Calculations on Fe1 Nb1 Ru2 (P4/mmm, tetragonal) with r2SCAN yield a log moment slope with log volume of 0.60 and a hydrostatic bulk modulus of 233 GPa.
With r2SCAN, we obtain for F6 Li1 Ru1 (R-3, rhombohedral) a Curie Weiss temperature of -18 K.
With r2SCAN + SOC, we obtain for electron carriers in O1 S1 Th1 (P4/nmm, tetragonal) a Seebeck coefficient at 300 K (doping 1e+18 per cm³) of -414 μV/K, a Seebeck coefficient at 300 K (doping 1e+19 per cm³) of -222 μV/K and a Seebeck coefficient at 300 K (doping 1e+20 per cm³) of -73 μV/K.
Calculations on Pd4 Sb4 Sr3 (Pmmm, orthorhombic) with r2SCAN+rVV10 yield a states at the Fermi level of 0.29 per eV per atom.
With r2SCAN, we obtain for Ga2 K2 O7 Sb2 (P-3m1, trigonal) an electrons per atom (filled shells, K 3p) of 6.0, a band centre from the valence band top (filled shells, K 3p) of -11.75 eV, an electrons per atom (filled shells, Ga 4s) of 0.5, a band centre from the valence band top (filled shells, Ga 4s) of -5.53 eV, an electrons per atom (filled shells, Ga 4p) of 0.8 and a band centre from the valence band top (filled shells, Ga 4p) of -3.15 eV.
With r2SCAN, we obtain for C1 Ga2 Hf4 N1 (P-3m1, trigonal) a permittivity at 633 nm (ε1) of 3.8 and a permittivity at 633 nm (ε2) of 20.
Calculations on ordered SrCuAs₀.₅P₀.₅ (P-6m2, hexagonal) with r2SCAN yield a nearest neighbours (Cu–As) of 2.41 Å, a nearest neighbours (Cu–P) of 2.41 Å and a nearest neighbours (Sr–Cu) of 3.20 Å.
Calculations on Ba1 O2 Zn1 (P3₁21, trigonal) with r2SCAN yield a mean longitudinal polar phonon of 51 meV.
Calculations on Mo1 O5 V1 (Cm, monoclinic) with GW (G0W0@r2SCAN) yield a calculated least direct gap of 1.35 eV, a calculated band gap with spin-orbit coupling of 1.25 eV, a quasiparticle weight at valence top of 0.65 and a quasiparticle weight at conduction bottom of 0.70. In experiments on Mo1 O5 V1 (P4/n), the band gap is 1.6 eV (photoacoustic spectroscopy). In experiments on Mo1 O5 V1 (P4/n), the optical gap is 0.9 eV (direct allowed plot, lower of two edges, photoacoustic spectroscopy).
Calculations on Ce1 La1 Li2 O2 Se2 (P4mm, tetragonal) with r2SCAN shifted to the HSE06 gap yield a refractive index at 589 nm (across c) of 2.16 and a refractive index at 589 nm (along c) of 2.10.
With LDA, we obtain for As2 Sc3 Se1 (P-3m1, trigonal) a density of states within about 0.2 eV of the Fermi level of 0.301 states/eV per atom.
Calculations on Au3 Pd1 (I4/mmm, tetragonal) with r2SCAN yield a root-mean-square Fermi velocity of 10.56 10⁵ m/s, a plasma frequency along a of 7.03 eV, a plasma frequency along b of 7.03 eV and a plasma frequency along c of 7.32 eV.
With HSE06, we obtain for Al1 Ta5 (C2/m, monoclinic) a bulk modulus of 189 GPa.
With HSE06, we obtain for Al1 Hf1 Si1 (Fdd2, orthorhombic) a formation energy of -0.3 eV/atom.
With r2SCAN with HSE06's shift, we obtain for amorphous Ti35Te65 oxide (remark: a learned potential made the glass) a calculated Tauc gap of 3.593 eV and a refractive index at 633 nm of 2.259.
Calculations on Cl2 Rb1 (I4/mmm, tetragonal) with r2SCAN yield a lowest optical phonon at the zone centre (negative if imaginary) of 26.99 cm⁻¹, a mean electronic relative permittivity of 2.905, a long-wavelength refractive index (mean over directions) of 1.704 and a birefringence (extraordinary less ordinary index) of 0.663.